Calculated properties

Crystal & Symmetry & Case & Functional & Cell volume per atom [Å³/atom] & experiment \\
\hline
CsIn(SeO$_3$)Br$_2$ & P$\bar{1}$ & - & HSE06 hybrid DFT & 29.3 & - \\
ordered Zn$_2$AsI$_{0.5}$Br$_{0.5}$ & I$\bar{4}$ & +1.6% isotropic strain within the (100) plane & DFT (PBEsol) & 25.8 & - \\
La$_2$Ni$_6$B & R$\bar{3}$m & - & r2SCAN meta-GGA & 14.1 & - \\
SrLaAuTe2Se & Cmcm & - & r2SCAN+rVV10 & 29.9 & - \\
antipovite (Cu$_5$O$_2$(PO$_4$)$_2$) & - & - & r2SCAN meta-GGA & 11.4 & volume = 11.35 Å³/atom (diffraction) \\
ordered IrSn$_{0.5}$Ge$_{0.5}$ & Pmmn & - & r2SCAN meta-GGA & 17.5 & - \\
Cr$_2$O$_5$ & Pmmn & - & r2SCAN+U+rVV10 & 12.6 & - \\
anti-K2NiF4-type Ca$_4$As$_2$O & - & - & r2SCAN meta-GGA & 22.6 & - \\
3R-MoS2 & R3m & - & r2SCAN+rVV10 & 18.0 & volume = 17.73 Å³/atom (diffraction) \\
Sr$_2$CuAuO$_4$ & C2/m & - & DFT-LDA & 14.2 & - \\
Sm3AuO6 & P-1 & - & r2SCANh & 14.4 & volume = 14.46 Å³/atom (diffraction) \\
CdMnTe$_2$ & Cm & +1% isotropic strain within the (001) plane & SevenNet-0 (machine-learned potential) & 34.5 & - \\
Ti$_5$In & P$\bar{6}$2m & +0.5% isotropic strain within the (0001) plane & HSE06 hybrid DFT & 17.8 & - \\
ordered Sr$_{0.25}$Ca$_{0.75}$O & Pm$\bar{3}$m & - & OFR2 & 14.5 & - \\
C10H8Cl2CuN2 & P-1 & - & r2SCAN+rVV10 & 10.7 & volume = 11.06 Å³/atom (120 K, diffraction) \\
ordered Sn$_{0.125}$Si$_{0.375}$Ge$_{0.5}$ & P3m1 & - & CHGNet 0.3.0 (machine-learned potential) & 23.8 & - \\